Computed values

At the MACE-MPA-0 (machine-learned potential) level, trigonal Pu<sub>2</sub>O<sub>2</sub>S [P-3m1, #164] (+2.4% [0001] uniaxial strain) (remark: without LO-TO splitting) shows a top optical phonon of 344 cm⁻¹.
At the DFT-r2SCAN level, rhombohedral Ti<sub>5</sub>C<sub>4</sub>N (0001) [R-3m, #166] (outermost layer half a plane of N, subsurface Ti) shows an outer atoms move out from slab middle (N) of -0.27 Å.
According to DFT-r2SCAN, orthorhombic ordered Cd<sub>0.6</sub>Hg<sub>0.4</sub>Te [Imm2, #44] has an energy of formation of -0.41 eV per atom.
According to DFT-r2SCAN, trigonal CsY(SeO<sub>4</sub>)<sub>2</sub> [P-3, #147] has a field gradient Vzz (Cs) of 6.08 ×10²¹ V/m², a field gradient's asymmetry (Cs) of 0.00, a quadrupole coupling size (Cs) of 0.505 MHz, a highest NQR line (Cs) of 0.108 MHz, a field gradient Vzz (Y) of -2.39 ×10²¹ V/m² and a field gradient's asymmetry (Y) of 0.00.
According to r2SCAN+rVV10, Al(001) on top of MgO(110) (remark: this method failed a lab check: a work of adhesion's change between two substrates) has a work of separation of 1.77 J/m², a work of adhesion (at most twice the metal's surface energy) of 1.77 J/m² and a contact angle of 61 degrees.
At the DFT-HSE06 level, Pt7Pd [Fm-3m] (at 3 GPa) shows a calculated band gap of 0.00 eV.
At the DFT-r2SCAN level, hexagonal LaY<sub>2</sub>Al<sub>6</sub> [P6/mmm, #191] shows a mean interband ε2 from 800 to 2500 nm of 25.
According to r2SCAN + spin-orbit coupling, hexagonal TiMnAs [P-62m, #189] has a spin magnetisation of 0.20 T.
At the r2SCAN+rVV10 level, fcc Pd(100) on a tetragonal MgSiAs<sub>2</sub>(110) substrate shows a shortest distance across of 2.30 Å and an interface dipole of 0.77 eV.
At the PET-OMat-S (machine-learned potential) level, orthorhombic Pt<sub>5</sub>Pb [Cmmm, #65] shows an elastic Debye temperature of 134.8 K.
According to DFT-r2SCAN, hexagonal BaGeSi<sub>3</sub>O<sub>9</sub> [P-6c2, #188] (at a temperature of 300 K) has a lattice thermal conductivity of 4.3 W/(m K), an isotopically pure lattice thermal conductivity of 4.4 W/(m K), a lattice thermal conductivity in 100 nm grains of 3.3 W/(m K), a lattice thermal diffusivity of 2.1 mm²/s, an isochoric heat capacity of 2.08 MJ/(m³ K) and a heat capacity weighted anharmonic linewidth percent of frequency of 1.5.
At the r2SCAN+rVV10 level, P63/mmc Os(10-11) on 6H SiC(10-10) (remark: this method failed a lab check: work of separation) shows a work of separation of 4.22 J/m².
According to DFT-r2SCAN, U2SeS [R-3m, rhombohedral] has a mean Bader basin volume (U) of 22.2 Å³, a mean Bader basin volume (Se) of 27.2 Å³ and a mean Bader basin volume (S) of 23.1 Å³.
At the DFT-r2SCAN level, orthorhombic RbCuTe [Cmcm, #63] shows a net moment of 0.00 μB per atom.
According to DFT-HSE06, Cs2KLuSb2 [Ibam] has a calculated band gap of 1.92 eV.
According to DFT-r2SCAN, hexagonal delafossite CuScO<sub>2</sub> has a shear modulus of 49 GPa and a Young's modulus of 133 GPa.
According to DFT-r2SCAN, tetragonal SrRh<sub>2</sub>Zn<sub>2</sub>B [P4/mmm, #123] has a states at the Fermi level of 0.47 per eV per atom.
At the PET-OMat-S (machine-learned potential) level, rhombohedral Ru<sub>5</sub>Rh [R32, #155] shows an energy of formation of 0.00 eV per atom.
According to HSE06 + spin-orbit coupling, p-type conduction in orthorhombic BaCaMgSbP [Cmc2<sub>1</sub>, #36] has a highest power factor over relaxation time (300 K) of 7.0 ×10¹⁰ W/(m K² s), a highest power factor over relaxation time (600 K) of 16 ×10¹⁰ W/(m K² s) and a highest power factor over relaxation time (900 K) of 27 ×10¹⁰ W/(m K² s).
At the DFT-r2SCAN level, tetragonal MgHfGa<sub>6</sub> [P4/mmm, #123] shows a volume of 17.0 Å³ per atom.
According to DFT-r2SCAN, CaGeO<sub>3</sub> wollastonite (010) [P-1, #2] (outermost layer Ge, subsurface CaO, from the bulk band edges) has a surface electron affinity of 1.89 eV.
At the DFT-r2SCAN level, Zr6SbN [R-3] shows a reflectance (450 nm) of 53 %, a reflectance (550 nm) of 52 %, a reflectance (633 nm) of 52 % and a reflectance (650 nm) of 53 %.
According to r2SCAN with HSE06 band edges, Sc5Sn3 on 6H-SiC(000-1) (remark: this method failed its lab check) has an electron barrier of 0.80 eV and a hole barrier of 2.11 eV.
At the r2SCAN+rVV10 level, Pmmn CuTe(001) on I-42d ZnGeAs2(110) (remark: this method failed a lab check: work of separation) shows a work of separation of 0.28 J/m².
At the DFT-HSE06 level, rhombohedral Li<sub>3</sub>Ce<sub>3</sub>NpS<sub>8</sub> [R-3m, #166] shows a calculated band gap of 2.58 eV.
At the DFT-HSE06 level, beta-CdP<sub>2</sub> shows a calculated band gap of 2.15 eV. When CdP2 (P43212) is measured, the band gap is 2.02 eV (single crystal, 293 K).
According to r2SCAN+rVV10, SrCa3Br8 [R-3m] has a mean Bader charge (Sr) of 1.58 e, a mean Bader charge (Ca) of 1.57 e and a mean Bader charge (Br) of -0.79 e.
According to DFT-PBEsol, hexagonal Nb<sub>3</sub>MoN<sub>4</sub> [P-6m2, #187] ((0001) biaxial strain, ε = +0.5%) has a volume of 10.3 Å³ per atom.
According to r2SCAN with HSE06 band edges, Sc vacancy in Sr2ScGaS5 [Cmc21] (in the growth that favours it most) (remark: further charges may be stable) has a formation energy with Fermi level at valence band top (charge +1) of 0.74 eV, a formation energy with Fermi level at valence band top (charge -1) of 3.06 eV and a formation energy with Fermi level at valence band top (charge -3) of 6.21 eV.
At the DFT-HSE06 level, monoclinic KTlFe<sub>2</sub>Cl<sub>8</sub> [C2/m, #12] shows a calculated band gap of 3.31 eV.
At the r2SCAN+rVV10 level, LaRhS3 [Pnma] shows a net moment of 0.00 μB per atom.
At the DFT-r2SCAN level, zircon-type HoVO<sub>4</sub> shows a rms displacement at 298 K (Ho, c) of 0.063 Å, a rms displacement at 298 K (Ho, perpendicular to c) of 0.069 Å, a rms displacement at 298 K (V, c) of 0.058 Å, a rms displacement at 298 K (V, perpendicular to c) of 0.069 Å, a rms displacement at 298 K (O, c) of 0.085 Å and a rms displacement at 298 K (O, perpendicular to c) of 0.098 Å.